Computed values

According to MACE-MPA-0 (machine-learned potential), LiMg2P2 [I4/mmm] (remark: without LO-TO splitting) has a top optical phonon of 320 cm⁻¹. At the EAM (force field) level, trigonal NiCuAl3 [No. 156] (remark: without LO-TO splitting) shows a top optical phonon of 308 cm⁻¹. At the DFT-PBE level, B2 NiAl [No. 221] (remark: without LO-TO splitting) shows a top optical phonon of 289 cm⁻¹. According to DFT-PBEsol, BN [F-43m] (remark: without LO-TO splitting) has a top optical phonon of 1047 cm⁻¹. Measurements on BN (F-43m) find a highest zone-centre phonon of 1055 cm⁻¹ (zinc blende, UV Raman). At the DFT-PBEsol level, rock-salt NbC [No. 225] (7.5 GPa) (remark: without LO-TO splitting) shows a top optical phonon of 566 cm⁻¹. Measurements on NbC (Fm-3m) at ambient pressure find a zone-centre TO phonon of 17 THz (zone-centre optical mode, TO and LO not distinguished). According to DFT-PBEsol, tetragonal WMoGe [No. 119] (remark: without LO-TO splitting) has a top optical phonon of 227 cm⁻¹. According to PET-OMat-S+D3(BJ) (machine-learned potential), rhombohedral YInN2 [No. 166] (remark: without LO-TO splitting) has a top optical phonon of 572 cm⁻¹. According to PET-OMAD-S (machine-learned potential), Li3In2CoO6 [C2/m] (remark: without LO-TO splitting) has a top optical phonon of 529 cm⁻¹.